{"compound": "MgNiSiO4", "space_group": "Pnma", "method": "hybrid DFT (HSE06)", "largest unsigned sphere-projected magnetic moment among nickel sites [Bohr magnetons]": 1.71}
{"compound": "PaFeH6", "space_group": "R-3m", "method": "hybrid DFT (HSE06)", "largest unsigned sphere-projected magnetic moment among protactinium sites [Bohr magnetons]": 0.81}
{"compound": "CsRb2UF6", "space_group": "R3", "method": "hybrid DFT (HSE06)", "largest unsigned sphere-projected magnetic moment among uranium sites [Bohr magnetons]": 2.47}
{"compound": "CaIrVO6", "space_group": "C2/c", "method": "hybrid DFT (HSE06)", "largest unsigned sphere-projected magnetic moment among iridium sites [Bohr magnetons]": 0.78, "largest unsigned sphere-projected magnetic moment among oxygen sites [Bohr magnetons]": 0.31}
{"compound": "Li3IrF7", "space_group": "Cm", "method": "hybrid DFT (HSE06)", "largest unsigned sphere-projected magnetic moment among iridium sites [Bohr magnetons]": 0.53}
{"compound": "Sr2Ag(BO3)2", "space_group": "C2/m", "method": "hybrid DFT (HSE06)", "largest unsigned sphere-projected magnetic moment among silver sites [Bohr magnetons]": 0.45}
{"compound": "C7H11NNiO8", "space_group": "P-1", "method": "hybrid DFT (HSE06)", "largest unsigned sphere-projected magnetic moment among nickel sites [Bohr magnetons]": 1.75}
{"compound": "CaPd3Rh4O12", "space_group": "Im-3", "method": "hybrid DFT (HSE06)", "largest unsigned sphere-projected magnetic moment among rhodium sites [Bohr magnetons]": 0.39, "largest unsigned sphere-projected magnetic moment among palladium sites [Bohr magnetons]": 0.19, "largest unsigned sphere-projected magnetic moment among oxygen sites [Bohr magnetons]": 0.12}
{"compound": "Mn2Ti2O7", "space_group": "C2/m", "method": "hybrid DFT (HSE06)", "largest unsigned sphere-projected magnetic moment among manganese sites [Bohr magnetons]": 3.42}
{"compound": "CoHfF6", "space_group": "R-3", "method": "hybrid DFT (HSE06)", "largest unsigned sphere-projected magnetic moment among cobalt sites [Bohr magnetons]": 2.67}
{"compound": "RbNaMnBr4", "space_group": "P21/m", "method": "hybrid DFT (HSE06)", "largest unsigned sphere-projected magnetic moment among manganese sites [Bohr magnetons]": 4.39}
{"compound": "Na2MnGeBr6", "space_group": "R3", "method": "hybrid DFT (HSE06)", "largest unsigned sphere-projected magnetic moment among manganese sites [Bohr magnetons]": 4.54}
{"compound": "Fe(SeO4)F", "space_group": "C2/c", "method": "hybrid DFT (HSE06)", "largest unsigned sphere-projected magnetic moment among iron sites [Bohr magnetons]": 4.08}
{"compound": "CrNbO4", "space_group": "Pbcn", "method": "hybrid DFT (HSE06)", "largest unsigned sphere-projected magnetic moment among chromium sites [Bohr magnetons]": 2.41}
{"compound": "Sr2CoScPO3", "space_group": "P4/nmm", "method": "hybrid DFT (HSE06)", "largest unsigned sphere-projected magnetic moment among cobalt sites [Bohr magnetons]": 0.90}
{"compound": "KNaMn2Cl6", "space_group": "C2/c", "method": "hybrid DFT (HSE06)", "largest unsigned sphere-projected magnetic moment among manganese sites [Bohr magnetons]": 4.31}
{"compound": "La2CoPtO6", "space_group": "R-3", "method": "hybrid DFT (HSE06)", "largest unsigned sphere-projected magnetic moment among cobalt sites [Bohr magnetons]": 2.58, "measured": "La2CoPtO6 (monoclinic double perovskite, P21/c): ordered moment = 2.8 μB (for Co, 12 K, neutron powder diffraction)"}
{"compound": "C14H30CoN2O16", "space_group": "P-1", "method": "hybrid DFT (HSE06)", "largest unsigned sphere-projected magnetic moment among cobalt sites [Bohr magnetons]": 2.66}
{"compound": "Li2AgTiF8", "space_group": "Cmmm", "method": "hybrid DFT (HSE06)", "largest unsigned sphere-projected magnetic moment among silver sites [Bohr magnetons]": 0.59, "largest unsigned sphere-projected magnetic moment among fluorine sites [Bohr magnetons]": 0.12}
{"compound": "Ta3Mo(PO4)6", "space_group": "R3", "method": "hybrid DFT (HSE06)", "largest unsigned sphere-projected magnetic moment among molybdenum sites [Bohr magnetons]": 1.75}
{"compound": "Fr2AuCl4", "space_group": "P4/mmm", "method": "hybrid DFT (HSE06)", "largest unsigned sphere-projected magnetic moment among gold sites [Bohr magnetons]": 0.45, "largest unsigned sphere-projected magnetic moment among chlorine sites [Bohr magnetons]": 0.11}
{"compound": "V3Si2O8", "space_group": "Pc", "method": "hybrid DFT (HSE06)", "largest unsigned sphere-projected magnetic moment among vanadium sites [Bohr magnetons]": 1.97}
{"compound": "Rb4MnBr6", "space_group": "R-3c", "method": "hybrid DFT (HSE06)", "largest unsigned sphere-projected magnetic moment among manganese sites [Bohr magnetons]": 4.59}
{"compound": "YbMn(PO4)2", "space_group": "P-1", "method": "hybrid DFT (HSE06)", "largest unsigned sphere-projected magnetic moment among manganese sites [Bohr magnetons]": 3.29, "largest unsigned sphere-projected magnetic moment among ytterbium sites [Bohr magnetons]": 0.98}
{"compound": "K3AgNi2F9", "space_group": "C2/m", "method": "hybrid DFT (HSE06)", "largest unsigned sphere-projected magnetic moment among nickel sites [Bohr magnetons]": 1.71, "largest unsigned sphere-projected magnetic moment among silver sites [Bohr magnetons]": 0.59}
{"compound": "LiBaVF6", "space_group": "C2", "method": "hybrid DFT (HSE06)", "largest unsigned sphere-projected magnetic moment among vanadium sites [Bohr magnetons]": 1.54}
{"compound": "Sr3YCo2O8", "space_group": "Pm", "method": "hybrid DFT (HSE06)", "largest unsigned sphere-projected magnetic moment among cobalt sites [Bohr magnetons]": 1.69, "largest unsigned sphere-projected magnetic moment among oxygen sites [Bohr magnetons]": 0.14}
{"compound": "C10H20CuN2O4", "space_group": "P1", "method": "hybrid DFT (HSE06)", "largest unsigned sphere-projected magnetic moment among copper sites [Bohr magnetons]": 0.72}
{"compound": "quadruple perovskite NdCu3Ru4O12", "method": "hybrid DFT (HSE06)", "remark": "4f moments left out", "largest unsigned sphere-projected magnetic moment among ruthenium sites [Bohr magnetons]": 1.08, "largest unsigned sphere-projected magnetic moment among copper sites [Bohr magnetons]": 0.68}
{"compound": "TlNi3O6", "space_group": "C2/m", "method": "hybrid DFT (HSE06)", "largest unsigned sphere-projected magnetic moment among nickel sites [Bohr magnetons]": 0.90, "largest unsigned sphere-projected magnetic moment among oxygen sites [Bohr magnetons]": 0.17}
{"compound": "Ba(O2)F", "space_group": "Cm", "method": "hybrid DFT (HSE06)", "largest unsigned sphere-projected magnetic moment among oxygen sites [Bohr magnetons]": 0.35}
{"compound": "RbW2MoO8", "space_group": "P-3m1", "method": "hybrid DFT (HSE06)", "largest unsigned sphere-projected magnetic moment among molybdenum sites [Bohr magnetons]": 1.66}